Calculated properties

crystal; space group; system; theory; remark; result; lab value
Ag4HfTe4; #121; -; r²SCAN+rVV10 and r²SCAN; signs depend on the cell's orientation; "piezoelectric strain coefficient (d14) -13.5 pC/N; piezoelectric strain coefficient (d36) -2.3 pC/N"; -
ordered RhSb0.5As0.5; #31; -; r2SCAN; -; "plasma frequency 3.23 eV; rms Fermi velocity 4.18 ×10⁵ m/s; resistivity times mean free path 22.0 ×10⁻¹⁶ Ω m²; lowest plasma frequency 2.49 eV; highest plasma frequency 3.63 eV; resistivity times mean free path along best axis 17.2 ×10⁻¹⁶ Ω m²"; -
Cd27Te19Se8; F-43m; interstitial Ag; r²SCAN+rVV10; -; "volume that one added Ag atom takes up 17.7 Å³; change of the cell's net moment with one Ag atom added 0.00 μB"; -
Zn2Te3O8; #15; O interstitial, defect formation energy minimized over growth conditions; r²SCAN with HSE06 band edges; further charges may be stable; "formation energy with Fermi level at valence band top (charge 0) 1.16 eV; formation energy with Fermi level at valence band top (charge -2) 6.38 eV"; -
ScMoO4Cl; P4/nmm; -; r²SCAN shifted to the HSE06 gap; -; "onset of direct absorption at 1 per μm 5.10 eV; calculated onset above band gap 0.71 eV; onset of direct absorption at 10 per μm 5.21 eV; direct absorption at 589 nm 0.00 per μm; efficiency of an ideal solar cell 0.5 μm thick by direct absorption 0.0 %"; -
HgPuV2O8; C2/m; -; r2SCAN; -; "effective density of valence states at 300 K 1.1e+21 per cm³; distance to the next valence band of its spin 0.04 eV; distance to the valence top of the other spin 1.08 eV"; -
amorphous La2O3; -; Pt at an interstitial site; HSE06; "this method failed its lab check; a learned potential made the glass"; standard deviation over sites of the transition level above valence band (+2/0) 0.17 eV; -
CsCl-type IrAl; -; -; HSE06; -; formation energy -1.17 eV per atom; formation enthalpy = -185.5 kJ/mol, or -0.9613 eV/atom (powder, direct synthesis calorimetry)
Ti2WGa2; P4/mbm; -; r2SCAN; -; "plasma frequency 3.99 eV; rms Fermi velocity 4.09 ×10⁵ m/s; resistivity times mean free path 13.1 ×10⁻¹⁶ Ω m²; lowest plasma frequency 3.54 eV; highest plasma frequency 4.77 eV; resistivity times mean free path along best axis 9.59 ×10⁻¹⁶ Ω m²"; -
Ni(111) bonded to LaAlO3(10−10); -; -; r²SCAN+rVV10; this method failed a lab check: a work of adhesion's change between two substrates; "work of separation 1.29 J/m²; work of adhesion (at most twice the metal's surface energy) 1.29 J/m²; contact angle 118 degrees"; -
Mg4NiRh; #65; (010)-plane biaxial strain: -3%, cell clamped out of plane; PET-OMat-S (machine-learned potential); -; lowest optical phonon at the zone centre (negative if imaginary) 130.3 cm⁻¹; -
TiTaPt6; #123; -; r2SCAN; -; "Neel temperature 107 K; mean field temperature 127 K; magnon bandwidth 123 meV; fastest magnon speed 26 km/s"; -
CaPt2AuO6; Cmmm; -; r2SCAN; -; states at Fermi level with spin-orbit coupling 0.27 per eV per atom; -
Nb4AuAl; Cmmm; -; r2SCAN; -; "interband ε2 (3 eV) 19; interband ε2 (5 eV) 13"; -
V2Fe3Al; #123; -; PBEsol+SOC; -; "density of states within about 0.2 eV of the Fermi level 0.845 states/eV per atom; largest spin moment on one atom 0.966 μB; largest orbital moment on one atom, in size 0.013 μB"; -
ordered Cs0.5Na0.5MgSb; #164; -; PBEsol; -; elastic Debye temperature 209.5 K; -
(0 1 0)-oriented NaMn3O6 surface; #12; d_slab = 4.2 Å; HSE06; -; largest spin moment on one atom 3.073 μB; -
La3SnO; #65; -; r²SCAN+rVV10; -; "plasma frequency 2.87 eV; rms Fermi velocity 3.40 ×10⁵ m/s; resistivity times mean free path 22.0 ×10⁻¹⁶ Ω m²; lowest plasma frequency 2.43 eV; highest plasma frequency 3.23 eV; resistivity times mean free path along best axis 17.8 ×10⁻¹⁶ Ω m²"; -
Ca2Ni3PdSb4; P-4m2; -; r2SCAN; -; states at Fermi level with spin-orbit coupling 0.51 per eV per atom; -
molysite (FeCl3); R-3; at 300 K; r²SCAN+U+rVV10; -; "cubic forces at classical thermal displacements percent of harmonic 19; four phonon percent of heat carrying phonons scattering 10; tunnelling percent of conductivity 5"; -
Sc3SiS2; C2/m; In substituting for Sc (site 1 of 2), 1 in 15; HSE06; -; density of states within about 0.4 eV of the Fermi level 0.279 states/eV per atom; -
Y3PtZn3Ge2; #189; -; r2SCAN; -; "field gradient Vzz (Y) 1.81 ×10²¹ V/m²; field gradient's asymmetry (Y) 0.79; field gradient Vzz (Zn) -5.00 ×10²¹ V/m²; field gradient's asymmetry (Zn) 0.56; quadrupole coupling size (Zn) 14.8 MHz; highest NQR line (Zn) 4.20 MHz"; -
R3m NiS(10-11)/Pcca BiGaO3(010) stack; -; -; r²SCAN+rVV10; -; shortest distance across 2.64 Å; -
VTaNbIr; #216; fixed TiTaNbIr cell; r2SCAN; -; lowest optical phonon at the zone centre (negative if imaginary) 137.1 cm⁻¹; -
CaPbHf2O6; #44; -; RS-DDH+SOC; -; calculated band gap 4.46 eV; -
NbCuAl; #38; -; r2SCAN; -; "width of hyperbolic range 0.00 eV; mean interband ε2 from 800 to 2500 nm 52"; -
NiCuGa; #8; -; r2SCAN; -; bulk modulus 168 GPa; -
monoclinic ZrO2; P21/c; Al on Zr's site; HSE06; "the host may rearrange around Al_Zr(+1); shallow levels aren't counted"; highest stable charge 1 e; -
AgAu2Zn4; P21/m; -; r2SCAN; -; "absorption of a small sphere in water (400 to 700 nm) 9.5 μm²/μm³; absorption of a small sphere in water (700 to 1350 nm) 2.7 μm²/μm³"; -
rhombohedral WS2; -; -; r²SCAN+rVV10; -; "lowest optical phonon at the zone centre (negative if imaginary) 298.8 cm⁻¹; mean lattice thermal conductivity at 300 K 132.3 W/(m K); lattice thermal conductivity across the c axis at 300 K 197.1 W/(m K); mean lattice thermal conductivity at 300 K with a single isotope of each element 183.1 W/(m K)"; WS2 (P63/mmc): thermal conductivity = 53 W/(m K) (bilayer), thermal conductivity = 124 W/(m K) (in the basal plane, 295 K)
CdSe; Fm-3m; -; r2SCAN; -; "states at the Fermi level per eV per atom of its element (Cd 4d) 0.004; states at the Fermi level per eV per atom of its element (Se 4p) 0.069"; -
NaAgAs2; #33; -; HSE06; -; net magnetic moment 0.00 μB per atom; -